GGA-PBEsol predicts that V (space group Im-3m) (+1.5% uniaxial strain along [001], other dimensions held) (remark: doubtful) has an electron-phonon coupling constant λ of 1.586. Experimentally, unstrained V (Im-3m) has an electron–phonon coupling constant of 0.6 (empirical, from tunnelling, Tc and specific heat).

GGA-PBEsol predicts that rhombohedral W2Mo2N3 (space group R3m) has a density of 13.27 g/cm³ and a states at Fermi level of 0.46 per eV per atom.

GGA-PBEsol predicts that CoTi4Te4 (space group I4/m) has a largest atomic moment of 1.12 μB, a magnetisation of 0.00 T, a size of the spin polarisation at Fermi level of 0.0 % and a lead of parallel spins over the best other order of -13 meV per magnetic atom.

GGA-PBE predicts that cubic K (space group Im-3m) (P = 6 GPa) has a density of states within about 0.2 eV of the Fermi level of 0.711 states/eV per atom, a mean Fermi velocity of 7.160 10⁵ m/s, a shear modulus (Hill average) of 3.19 GPa, a Young's modulus (Hill average) of 9.13 GPa, an elastic constant C11 of 23.17 GPa and an elastic constant C12 of 20.93 GPa. Experimentally, K (Im-3m) at ambient pressure has a C11 of 3.7 GPa (300 K) and a C12 of 3.3 GPa (single crystal). Experimentally, K (bcc, Im-3m) at ambient pressure has a shear modulus of 1.3 GPa and a Young's modulus of 3.6 GPa.